{"compound": "SrMn2Bi2", "space_group": "P-3m1, no. 164", "method": "HSE06", "remark": "not the ground state", "computed band-gap energy [eV]": 0.00}
{"compound": "Ag4CdHgSn2S4Se4", "space_group": "P1, no. 1", "system": "external pressure of 2 GPa", "method": "r2SCAN", "computed band-gap energy [eV]": 0.36}
{"compound": "CsBiSiO4", "space_group": "P2_1/m, no. 11", "method": "HSE06", "computed band-gap energy [eV]": 4.86}
{"compound": "Ba5Nb4O15", "space_group": "P-3m1, no. 164", "method": "GW (G0W0 from r²SCAN)", "computed band-gap energy [eV]": 4.50, "observed": "band gap = 3.59 eV (powder, UV-vis diffuse reflectance)"}
{"compound": "Ta4Mo3", "space_group": "I4/mmm, no. 139", "method": "r2SCAN", "computed band-gap energy [eV]": 0.00}
{"compound": "BeZnSnSiAs4", "space_group": "I-4, no. 82", "method": "r2SCAN", "computed band-gap energy [eV]": 0.93}
{"compound": "NaBrF2", "space_group": "R-3m", "system": "at 15 GPa", "method": "GLLB-SC", "computed band-gap energy [eV]": 1.94}
{"compound": "Y3GaSn2", "space_group": "Pnma", "method": "r2SCAN", "computed band-gap energy [eV]": 0.00}
{"compound": "monoclinic gallium sesquiselenide", "system": "at the r²SCAN equilibrium geometry", "method": "HSE06", "computed band-gap energy [eV]": 2.11, "observed": "band gap = 1.96 eV (β, 300 K, indirect, electroabsorption)"}
{"compound": "platinum disulphide", "space_group": "Pbca, no. 61", "system": "2D sheet, 3-layer-thick film", "method": "sX-LDA", "computed band-gap energy [eV]": 2.07, "observed": "PtS2 (1T layered, P-3m1): band gap = 1.03 eV (few layers, film, 3.8 nm, 77 K, STS)"}
{"compound": "Pb5Sn2Te7", "space_group": "Immm", "system": "Immm order with 43% unlike pairs", "method": "r2SCAN", "computed band-gap energy [eV]": 0.67}
{"compound": "C15 NbCr2", "space_group": "Fd-3m, no. 227", "system": "+1.6% [001] uniaxial strain, lateral dimensions fixed", "method": "LAK", "computed band-gap energy [eV]": 0.00}
{"compound": "SnAsN3", "space_group": "P2_1, no. 4", "method": "HSE06", "computed band-gap energy [eV]": 2.87}
{"compound": "Mo3Se4Te2", "space_group": "Cm, no. 8", "system": "external pressure of 4.5 GPa", "method": "LDA", "computed band-gap energy [eV]": 0.00}
{"compound": "KB2AsO6", "space_group": "R-3, no. 148", "method": "DD-r²SCANH", "computed band-gap energy [eV]": 7.86}
{"compound": "Zn2BN2Cl", "space_group": "C2/c, no. 15", "method": "PBEsol0", "computed band-gap energy [eV]": 4.55}